According to r²SCAN+rVV10, Tl₂PbThSe₄ (#10) has a volume of 30.9 Å³/atom.

According to r2SCAN, Co4Pt3 (Cmmm) has a volume of 13.0 Å³/atom.

At the r2SCAN level, BaSr2Ga (P4mm) shows a volume of 44.3 Å³/atom.

According to r2SCAN, La9YMg2 (P4/mmm) has a volume of 35.0 Å³/atom.

At the r2SCAN level, BaBiO₃ (#146) shows a volume of 18.2 Å³/atom. Experimentally, BaBiO3 (C2/m) has a volume of 16.42 Å³/atom (diffraction).

According to vdW-DF2, YTeCl (#129) has a volume of 27.5 Å³/atom.

At the PBEsol level, Na₃AuO (#221) shows a volume of 18.8 Å³/atom.

According to r²SCAN+rVV10, Cs₃YTh₂Te₆ (#12) has a volume of 39.4 Å³/atom.

According to vdW-DF3-opt1, TlGaSTe (#156) has a volume of 28.5 Å³/atom.

According to PET-OMat-S (machine-learned potential), V₂Cu₃Ni₃ (#47) (remark: doubtful: it relaxed to a cell whose proportions differ from the given one's by over 8%) has a volume of 12.1 Å³/atom.

At the r²SCAN+D3(BJ)-ATM level, CsRbGeBr4 (I4mm) (+1% biaxial strain in the (110) plane) shows a volume of 37.7 Å³/atom.

According to r2SCAN, CrMo (Fd-3m) has a volume of 13.6 Å³/atom.